Simulation summary

compound, symmetry, system, method, volume [Å³/atom], experiment
bismuth selenoiodide, P6_3mc, -, PET-OMAD-S+D3(BJ) (machine-learned potential), 31.2, "BiSeI (Pnma): volume 32.34 Å³/atom (293 K, diffraction)"
Zn8S6TeSe, Pm, -, DFT-r2SCAN, 20.9, -
Ga3Sr5, I4/mcm, -, DFT-r2SCAN, 35.4, -
In3P2As, C222, -, DFT-PBEsol, 26.3, -
GaAuMg4, P4/mmm, -, DFT-r2SCAN, 22.0, -
AgIrS2O8, C2/m, -, DFT-r2SCAN, 12.6, -
CdMg2O3, C2/c, -, PET-OMat-S+D3(BJ) (machine-learned potential), 10.8, -
ZnAg2SiS2Te2, C2, -, DFT-r2SCAN, 24.8, -
Ag2NiZr, Cmcm, -, DFT-r2SCAN, 17.0, -
TaW7, C2/m, -0.8% uniaxial strain along [100], DFT-PBEsol, 15.8, -
Ca2Ir3PtSi4, P-4m2, -, DFT-r2SCAN, 16.8, -
Zr2O3Se, P2_1, -, DFT-r2SCAN, 15.0, -
Ru2LaSb2, I4/mmm, -, WC, 21.9, -
NaInRuH6, P312, -, DFT-PBEsol, 11.2, -
Zn2Cu4Ca, I4/mmm, -, r²SCAN+SOC, 14.6, -
Na6CuF8, I4/mmm, -, DFT-r2SCAN, 12.8, -
Cu4Mg2CaSr, P4/mmm, 1/1 SL, PET-OMat-S (machine-learned potential), 19.9, -
RhTe7Se32, P1, -, r²SCAN+rVV10, 30.1, -
AlGa2Cu3, P4/mmm, -, r²SCAN-L, 13.5, -
HoDy2K3S6, C2/m, -, r²SCAN+rVV10, 25.3, -
aluminum orthoborate, C2/c, -, r²SCAN+rVV10, 7.4, AlBO3 (R-3c): volume 7.91 Å³/atom (diffraction)
cubic magnesium hexafluorozirconate, -, -, DFT-r2SCAN, 15.9, -
CsCl-type AlPd, -, -, SCAN, 13.9, -
LiSi2As3, Cc, -, DFT-r2SCAN, 21.4, -